Compound, Space group, Case, Functional, Remark, Result, measured
Br4 Hg1 K2, "Pbam, orthorhombic", -, r2SCAN+rVV10, -, volume 32.7 Å³ per atom, -
Mg2 N2 Sr1, "P-3m1, trigonal", Mg_i defect, DD-RSH-CAM, further charges may be stable, transition level above valence band (+2/+1) 3.28 eV; transition level below conduction band (+2/+1) 0.05 eV; transition level above valence band (+1/0) 3.32 eV; transition level below conduction band (+1/0) 0.01 eV, -
Ba1 Ga3 Pt2 Sr1, "Cm, monoclinic", -, r²SCAN, -, volume 22.8 Å³ per atom, -
Fe3 Ir1, "P2/m, monoclinic", -, r²SCAN, -, "electrons per atom (filled shells, Fe 3d) 6.7; band centre from the Fermi level (filled shells, Fe 3d) -2.85 eV; electrons per atom (filled shells, Ir 5d) 8.1; band centre from the Fermi level (filled shells, Ir 5d) -3.54 eV", -
ordered Mg0.5Cd0.25Zn0.25Se, "Cm, monoclinic", -0.8% (001) biaxial strain, r²SCAN, -, lowest optical phonon at the zone centre (negative if imaginary) 43.88 cm⁻¹; mean electronic relative permittivity 5.187; long-wavelength refractive index (mean over directions) 2.277, -
Cr1 Fe1 Nb1, "Amm2, orthorhombic", -, r²SCAN, -, log moment slope with log volume 2.51; hydrostatic bulk modulus 188 GPa, -
Ga8 Ni3 Pd2, "Cmmm, orthorhombic", -, r²SCAN, -, volume 15.0 Å³ per atom, -
Ba2 Fe1 Mg1 O6, "Fm-3m, cubic", -, r2SCAN+U, -, mean Bader basin volume (Ba) 20.4 Å³; mean Bader basin volume (Mg) 4.7 Å³; mean Bader basin volume (Fe) 6.2 Å³; mean Bader basin volume (O) 12.5 Å³, -
Bi1 In1 Pd5, "P4/mmm, tetragonal", -, r²SCAN, -, "electrons per atom (filled shells, Bi 6s) 1.7; band centre from the Fermi level (filled shells, Bi 6s) -11.69 eV; electrons per atom (filled shells, Bi 6p) 3.2; band centre from the Fermi level (filled shells, Bi 6p) -3.67 eV", -
La6Mg22Al, Fm-3m, -, r²SCAN, -, field gradient Vzz (La) 11.6 ×10²¹ V/m²; field gradient's asymmetry (La) 0.00; quadrupole coupling size (La) 57.8 MHz; highest NQR line (La) 12.4 MHz; field gradient Vzz (Al) 0.00 ×10²¹ V/m², -
beta-KBiSe2, -, -, r2SCAN+rVV10, -, volume 30.0 Å³ per atom, "volume = 30.22 Å³/atom (298 K, diffraction)"
O6 Pd2 Zr1, "P-31m, trigonal", "(11-20) slab, slab thickness = 7.6 Å", AM05, doubtful: the gap is so narrow that the bands may be crossed or inverted, computed band gap 0.03 eV, -
Hf2 Rh9 Ti1, "P-3m1, trigonal", -, r²SCAN, -, lowest optical phonon at the zone centre (negative if imaginary) 88.76 cm⁻¹, -
As2 Ba1 Pd1 Zn1, "I-4m2, tetragonal", -, r²SCAN, -, volume 22.3 Å³ per atom, -
EuGe2-type CaSi2, -, -, r²SCAN, -, volume 21.4 Å³ per atom, volume = 22.25 Å³/atom (diffraction)
Ba3 F2 Lu2 O5, "I4/mmm, tetragonal", -, r²SCAN, -, energy above hull 1 meV/atom; cohesive energy 6.17 eV/atom; density 7.01 g/cm³, -
TiB2(10-11) on top of MgAl2C2(0001), -, -, r2SCAN+rVV10, this method failed a lab check: work of separation, work of separation 2.28 J/m², -
BaSrMgAsP, Cmc21, -, r2SCAN+rVV10 and r2SCAN, -, elastic constant (C44) 26.3 GPa; elastic constant (C55) 34.3 GPa; elastic constant (C66) 35.7 GPa, -
half-Heusler HfRhSb, "F-43m, cubic", -, r²SCAN, -, largest shear thickness coupling k2 0.4 %; largest clamped film e31f 0.26 C/m²; largest harvesting figure 0.37 GPa, -
Ba3Ho2Cu2PtO10, C2/m, at 300 K, r²SCAN, -, lattice thermal conductivity within one 100 nm grain (a) 2.6 W/(m K); lattice thermal conductivity within one 100 nm grain (b) 3.0 W/(m K); lattice thermal conductivity within one 100 nm grain (c) 2.6 W/(m K), -
Bi1 Sb1 Se2 Te1, "P21/m, monoclinic", -, PBEsol+D3(BJ), doubtful: the gap is so narrow that the bands may be inverted, hole mass (harmonic mean over directions) 0.054 m_e, -
Ti2 W1, "I4/mmm, tetragonal", -1.5% (001) biaxial strain, GGA-PBEsol, without LO-TO splitting, highest zone-center phonon 272 cm⁻¹, -
Cl3 Sc1, "R-3, rhombohedral", at a temperature of 600 K, r2SCAN+rVV10, -, cubic forces at classical thermal displacements percent of harmonic 27; four phonon percent of heat carrying phonons scattering 27; tunnelling percent of conductivity 19, -
Al1 F6 Li1 Na2, "P21/c, monoclinic", -, r²SCAN, -, electron effective mass 0.60 electron masses, -